When HfTiO4 (columbite-type (alpha-PbO2), disordered cations, Pbcn) is measured, the bulk modulus is 147 GPa (ceramic, 300 K, high-pressure x-ray diffraction). hafnium titanate (HfTiO4) (space group Cmmm) was studied in HSE06 hybrid DFT, where its K0 equals 240 GPa. Within Meep, on r²SCAN, Fe5Co4 (space group I4/mmm) is found to have an extinction ratio of the wire-grid polariser at a wavelength of 248 nm of 19.9 dB and a wire grid polarizer transmission (248 nm) of 50 %. Cd(NH3)2B6O10N2H6 (space group Fdd2) was studied in r²SCAN+rVV10, where its conduction-band effective mass equals 0.57 m_e. alpha-Li4Zn(PO4)2 was studied in r2SCAN meta-GGA, where its Pugh's ductility index (B/G) equals 1.76, its compressional wave velocity equals 6.28 km/s, its S-wave velocity VS equals 3.57 km/s, its vm equals 3.97 km/s, its Debye temperature θD equals 535 K and its minimum lattice thermal conductivity κ_min equals 1.5 W/m-K. the SnGe3(101) surface (space group P-4m2) was studied in r²SCAN+rVV10, where its E_surf equals 1.06 J m-2. Y5Bi4As (space group I4/mmm) was studied in r²SCAN+rVV10, where its mean atomic volume equals 29.8 A^3/atom. Within r²SCAN with HSE06 band edges, O on S's site in hexagonal Y2O2S (space group P-3m1) (in the growth that favours it most) is found to have a charge-state +1 formation energy (EF at the VB maximum) of 1.10 eV, a charge-state 0 formation energy (EF at the VB maximum) of 1.13 eV, a charge-state -1 formation energy (EF at the VB maximum) of 5.22 eV and a charge-state -2 formation energy (EF at the VB maximum) of 9.44 eV. Within PET-OMat-S (machine-learned potential), Mg2Zn2S2TeSe (space group Pm) is found to have a mean atomic volume of 24.9 A^3/atom.